crystal & symmetry & system & method & remark & result & measured \\
\hline
Ca$_{12}$Zn$_{5}$In & Immm & - & r²SCAN & - & energy above the convex hull 14 meV/atom; cohesive energy 2.14 eV per atom; D(E$_{F}$) 0.67 per eV per atom; unenhanced Sommerfeld coefficient γ 28.4 mJ/(mol K²); density 2.74 g/cm³ & - \\
Y$_{3}$Mg$_{2}$Pd$_{3}$ & P6$_{3}$/mcm & - & r²SCAN & - & energy above the convex hull 19 meV/atom; cohesive energy 4.24 eV per atom; D(E$_{F}$) 0.72 per eV per atom; unenhanced Sommerfeld coefficient γ 13.60 mJ/(mol K²); density 6.04 g/cm³ & - \\
MgTiPtGa & F-43m & - & r²SCAN & - & energy above the convex hull 106 meV/atom; cohesive energy 4.38 eV per atom; D(E$_{F}$) 0.49 per eV per atom; unenhanced Sommerfeld coefficient γ 4.60 mJ/(mol K²); density 8.79 g/cm³; formation energy per atom including spin-orbit coupling -0.637 eV per atom & - \\
Ti3AuN & Pm-3m, #221 & - & r²SCAN & - & energy above the convex hull 0.0 meV/atom; cohesive energy 5.59 eV per atom; D(E$_{F}$) 0.84 per eV per atom; unenhanced Sommerfeld coefficient γ 9.95 mJ/(mol K²); density 8.44 g/cm³; formation energy per atom including spin-orbit coupling -1.159 eV per atom & - \\
Ag$_{2}$CoAl$_{3}$ & P3m1 & - & PBEsol+DMFT & - & electronic specific heat coefficient C$_{el}$/T 14.412 mJ/(mol K²) & - \\
HfSe & I41md & - & r²SCAN & - & energy above the convex hull 30 meV/atom; cohesive energy 5.75 eV per atom; D(E$_{F}$) 0.012 per eV per atom; unenhanced Sommerfeld coefficient γ 0.06 mJ/(mol K²); density 11.05 g/cm³; formation energy per atom including spin-orbit coupling -1.298 eV per atom & - \\
FeAl5Cd & Ama2 & - & PBEsol+DMFT & - & electronic specific heat coefficient C$_{el}$/T 5.670 mJ/(mol K²) & - \\
Ir3Co & I4/mmm & (100) surface, 3.7 Å film & PBEsol+DMFT & - & electronic specific heat coefficient C$_{el}$/T 89.08 mJ/(mol K²) & - \\
Pt$_{3}$Ga & - & film with its surfaces parallel to the (101) planes, about 9 Å thick, with Pd for the outermost Pt & PBEsol+DMFT & - & electronic specific heat coefficient C$_{el}$/T 4.740 mJ/(mol K²) & - \\
Fe$_{3}$Al$_{2}$ & Fdd2 & - & PBEsol+DMFT & - & electronic specific heat coefficient C$_{el}$/T 61.80 mJ/(mol K²) & - \\
Y$_{2}$Pd$_{2}$PBiO$_{2}$ & P4mm & - & PBEsol+DMFT & - & electronic specific heat coefficient C$_{el}$/T 16.472 mJ/(mol K²) & - \\
Ba4Au & I41/amd & - & r²SCAN & - & energy above the convex hull 19 meV/atom; cohesive energy 2.64 eV per atom; D(E$_{F}$) 1.14 per eV per atom; unenhanced Sommerfeld coefficient γ 13.45 mJ/(mol K²); density 4.63 g/cm³; formation energy per atom including spin-orbit coupling -0.334 eV per atom & - \\
LaCoGe$_{3}$ & Cmmm & - & r²SCAN & - & energy above the convex hull 67 meV/atom; cohesive energy 4.56 eV per atom; D(E$_{F}$) 0.47 per eV per atom; unenhanced Sommerfeld coefficient γ 5.55 mJ/(mol K²); density 7.11 g/cm³ & LaCoGe3 (I4mm): Sommerfeld coefficient = 4.4 mJ/(mol K²) \\
TiSe2 & Pnma & - & PBEsol+DMFT & - & electronic specific heat coefficient C$_{el}$/T 0.537 mJ/(mol K²) & - \\
Ta$_{5}$Mn$_{4}$Ru & P4/mmm & - & r²SCAN & - & energy above the convex hull 2 meV/atom; cohesive energy 6.09 eV per atom; D(E$_{F}$) 0.28 per eV per atom; unenhanced Sommerfeld coefficient γ 6.6 mJ/(mol K²); density 14.1 g/cm³; formation energy per atom including spin-orbit coupling -0.204 eV per atom & - \\
Zr$_{2}$TiAg$_{2}$ & Cmmm & - & r²SCAN & - & energy above the convex hull 107 meV/atom; cohesive energy 4.35 eV per atom; D(E$_{F}$) 0.56 per eV per atom; unenhanced Sommerfeld coefficient γ 6.65 mJ/(mol K²); density 7.35 g/cm³ & - \\
La2Rh3IrGa4 & P-4m2 & - & r²SCAN & - & energy above the convex hull 0.0 meV/atom; cohesive energy 5.15 eV per atom; D(E$_{F}$) 0.43 per eV per atom; unenhanced Sommerfeld coefficient γ 10.2 mJ/(mol K²); density 9.34 g/cm³; formation energy per atom including spin-orbit coupling -0.879 eV per atom & - \\
amorphous Hf64Sc36 oxide & - & - & r2SCAN+rVV10 & a learned potential made the glass & phonon entropy S$_{ph}$ (T = 300 K) 2.36 k_B per atom; zero point energy E$_{ZP}$ 67.7 meV/atom & - \\
Mn$_{2}$Rh$_{3}$Ir$_{2}$ & C2/m & - & r²SCAN & - & energy above the convex hull 40 meV/atom; cohesive energy 5.53 eV per atom; D(E$_{F}$) 0.84 per eV per atom; unenhanced Sommerfeld coefficient γ 13.86 mJ/(mol K²); density 13.8 g/cm³; formation energy per atom including spin-orbit coupling -0.241 eV per atom & - \\
Ca$_{2}$Pd$_{5}$Cu$_{5}$ & Pmmm & - & r²SCAN & - & energy above the convex hull 16 meV/atom; cohesive energy 4.05 eV per atom; D(E$_{F}$) 0.32 per eV per atom; unenhanced Sommerfeld coefficient γ 9.0 mJ/(mol K²); density 7.95 g/cm³ & - \\
LiIrIn$_{2}$ & Fm$\bar{3}$m & - & PET-OMAD-S (machine-learned potential) & - & lowest q = 0 optical phonon frequency ν$_{opt}$ (minus sign if imaginary) 125.3 1/cm; mean linear thermal expansivity at 300 K 13.83 ppm/°C; Grüneisen parameter at 300 K 1.966; C$_{p}$(300 K) 95.72 J/(mol K); entropy at 298.15 K 145.24 J/(mol K) & - \\
(100) Nb$_{2}$RuSi$_{2}$ surface & P4/mbm & 6.1 Å film & PBEsol+DMFT & - & electronic specific heat coefficient C$_{el}$/T 10.580 mJ/(mol K²) & - \\
LuFe4B & P6/mmm & - & r²SCAN & - & energy above the convex hull 34 meV/atom; cohesive energy 5.05 eV per atom; D(E$_{F}$) 0.36 per eV per atom; unenhanced Sommerfeld coefficient γ 5.10 mJ/(mol K²); density 8.89 g/cm³ & - \\
La$_{2}$Pd$_{12}$Si$_{7}$ & P$\bar{3}$ & - & r²SCAN & - & energy above the convex hull 0.0 meV/atom; cohesive energy 5.08 eV per atom; D(E$_{F}$) 0.33 per eV per atom; unenhanced Sommerfeld coefficient γ 16.6 mJ/(mol K²); density 8.57 g/cm³ & - \\